Calculations on Sc2MgRh (space group #123) with r²SCAN yield a spectral position of the reflectivity minimum of 410 nm and a reflectivity at the dip wavelength of 33 %.
Calculations on P at the S position in CuIn5S8 thiospinel with r²SCAN, against HSE06's band edges yield a min(ET − EV, EC − ET) for the deepest defect level of 0.34 eV and a dopant acceptor level above the VBM of 0.34 eV.
Calculations on BaPtAsO6 (space group #149) with r²SCAN yield a slope of ln(magnetic moment) vs. ln(volume) of 0.04 and a bulk modulus B of 103 GPa.
With HSE, we obtain for ordered In0.2Al0.8P (space group #160) a computed band-gap energy of 1.79 eV.
Calculations on Ag2Si (space group P4/nmm) with HSE12s yield a computed band-gap energy of 0.00 eV.
Calculations on Fm-3m Al(100) on I-42m Cu2HgGeS4(001) with r²SCAN+rVV10 with HSE06 band edges (remark: this method failed a lab check: a barrier's change between two metals on one substrate) yield an n-type Schottky barrier height of -0.0171 eV and a p-type Schottky barrier height of 1.10 eV.
With PET-OMat-S (machine-learned potential), we obtain for Mn3Fe3Co2Pt2 (space group #99) (remark: without LO-TO splitting) a highest phonon wavenumber at q = 0 (without LO–TO splitting) of 273 cm⁻¹.
With HSE, we obtain for NH4PO2N2H4 (space group #14) a computed smallest valence-to-conduction band separation at the same k-point of 6.35 eV and a computed E_gap with SO coupling of 6.35 eV.
Calculations on W2FeIr9 (space group #123) with r²SCAN yield a magnetization M of 0.00 μB/atom.
With r²SCAN, we obtain for Cr4CoIr3 (space group I4/mmm) an absolute local spin moment on Co including SOC of 1.01 μ_B.
Calculations on Ta2Zr5 (space group #139) with GGA-PBEsol yield a single-crystal elastic constant C33 of 115.8 GPa, a single-crystal elastic constant C44 of 49.02 GPa, a Poisson's ratio νH in the Hill approximation of 0.360, an aggregate compressional wave velocity VP of 4.072 km/s, a transverse sound velocity vt of the polycrystalline aggregate of 1.903 km/s and a θD from the mean sound velocity of 231.6 K.
With r²SCAN, we obtain for SrIrAs (space group I41md) a maximum ρλ over the transport axes of 50.4 ×10⁻¹⁶ Ω m².
Calculations on Pd3Pt7 (space group #12) with r²SCAN (remark: metallic, and in good metals electrons carry most of the heat) yield a ratio of bulk to shear moduli (K/G) of 3.99, a vl of 4.16 km/s, a transverse elastic wave velocity vt of 1.80 km/s, a mean sound velocity vm of 2.04 km/s, a characteristic Debye temperature Θ of 245 K and a theoretical minimum κL of 0.71 W/m·K.
With r²SCAN + SOC, we obtain for electron carriers in BaAgAs (space group #194) (remark: The undoped crystal's own electrons and holes change the coefficient by 10 μV/K or more up to 10¹⁸ per cm³ at 600 K and up to 10¹⁹ at 900 K, and the second set's often at heavier doping and lower temperature too. Those values, of which some even have their sign reversed, hang on the gap, and on giving electrons and holes the same relaxation time. r2SCAN usually makes a gap too narrow. HSE06 gives these bands a gap of 0.65 eV) a Seebeck coefficient S at T = 900 K and doping concentration 1e+18 cm⁻³ of 39 μV/K, a Seebeck coefficient S at T = 900 K and doping concentration 1e+19 cm⁻³ of -268 μV/K, a Seebeck coefficient S at T = 900 K and doping concentration 1e+20 cm⁻³ of -312 μV/K and a Seebeck coefficient S at T = 900 K and doping concentration 1e+21 cm⁻³ of -156 μV/K.
Calculations on Ni4Rh5 (space group #139) with r²SCAN yield an ε′(633 nm) of -20 and a dielectric loss factor ε″ at 633 nm wavelength of 31.
Calculations on InGa2Ge (space group #166) with r²SCAN yield a hyperbolic bandwidth of 0.00 eV and an average interband contribution to Im(ε) in the 800–2500 nm range of 51.
With Boltzmann equation in r²SCAN+rVV10, we obtain for CdI2-type SnSe2 (temperature: 300) an isotropically averaged lattice contribution to the thermal conductivity at 300 K (vdW-corrected r2SCAN) of 6.97 W/m·K, a lowest principal lattice thermal conductivity at 300 K from the phonon Boltzmann equation with r2SCAN force constants of 1.53 W/m·K, a κL,max/κL,min at 300 K (r2SCAN, BTE) of 6.35, an average phonon linewidth-to-frequency ratio at 300 K from the Boltzmann transport equation with r2SCAN of 1.54 % and a ratio of coherence conductivity κc to total lattice thermal conductivity κL at 300 K (BTE with the r2SCAN functional) of 1.07 %. Measurements on it find a thermal conductivity of 6.9 W/(m K) (single crystal, in the basal plane, 300 K, laser flash).
With r²SCAN, we obtain for ZnCrIrO6 (space group #102) a 3d-projected local density of states at the Fermi level per eV per zinc atom of 0.031, a 3d-projected local density of states at the Fermi level per eV per chromium atom of 0.28, a 5d-projected local density of states at the Fermi level per eV per iridium atom of 0.24 and a 2p-projected local density of states at the Fermi level per eV per oxygen atom of 0.091.
With GGA-PBEsol, we obtain for CaMgAgAuGa (space group #20) a lowest q = 0 optical phonon frequency ν_opt (minus sign if imaginary) of 30.09 cm⁻¹.
Calculations on a Gd3Y13O24(001) slab (space group #5) (terminated by YO3 over 2 Y, from the bulk band edges) with HSE yield a surface ionization potential of 5.70 eV.
Calculations on Y2GeBr2 (space group #166) with r²SCAN yield an Eg (r2SCAN, no SOC) of 0.38 eV.
With HSE06, on the structure from r²SCAN, of the electrons alone, at long wavelengths, we obtain for HfSnO4 (space group #65) a birefringence Δn calculated with HSE06 of 0.120 and an index of refraction calculated with HSE06 of 1.990.
With r²SCAN, we obtain for AgScO2 (space group #166) an atomic volume of 12.5 Å^3/atom.
Calculations on Zr2Pt3 (space group #63) with r²SCAN yield a mean Bader basin volume V_Bader of Zr of 12.6 Å^3 and a mean Bader basin volume V_Bader of Pt of 21.6 Å^3.
With r²SCAN, we obtain for BiZnF5 (space group #15) an energy offset between the first and second valence bands of 0.13 eV.
Calculations on C20H14Cl2N2 (space group P-1) with r²SCAN + SOC yield an energy separation of the spin-split valence bands of 0.00 meV, a linear-in-k valence-band spin-splitting parameter of 0.00 eV Å, a conduction-band spin splitting of 0.00 meV and a conduction-band spin-splitting coefficient α of 0.00 eV Å.
Calculations on AcMg2NbN4 (space group #31) with r²SCAN shifted to the HSE06 gap yield a photon energy hν at the 1 per micron onset of direct absorption of 4.00 eV, a computed absorption threshold measured from the band-gap energy of 0.96 eV, a photon energy hν at the 10 per micron onset of direct absorption of 4.26 eV, an absorption coefficient at 589 nm from direct transitions of 0.00 per μm and a limiting efficiency of a 0.5-micrometre-thick solar cell based on the direct absorption spectrum of 0.4 %.
With r²SCAN+rVV10 with HSE06 band edges, we obtain for N at the Se position in Bi3InSn2Se8 (space group #12) (4i site at (0.34, 0, 0.32), under the growth conditions most favorable for the defect) a defect formation energy with EF halfway between the VBM and CBM of 2.57 eV.
Calculations on Os(0001) on Sc2Si2O7(111) (thortveitite structure) with r²SCAN+rVV10 yield an equilibrium interfacial distance d0 of 1.88 Å.
With r²SCAN+rVV10, we obtain for ordered In0.2Ga0.8Sb (space group #160) an electron effective mass mn* (density of states) of 0.020 m_e, a Nc at 300 K of 7.3e+16 cm⁻³, an energy offset of the second conduction band from the first of 0.14 eV, a hole effective mass of 0.36 m_e, an effective hole mass for density of states calculations of 0.81 m_e and a Nv at 300 K of 1.8e+19 cm⁻³.
Calculations on CeSc3Ru3 (space group #160) with r²SCAN yield an interband ε2 at 3 eV of 22 and an interband ε2 at 5 eV of 11.
With MN15, we obtain for Sb substituting for Hg in MgHgZnS3 (space group C2) (1 in 5) a computed HOMO-LUMO energy gap ΔEHL of 2.512 eV, a total spin magnetic moment of the cell of 1 μ_B and a maximum local spin moment of 0.502 μ_B.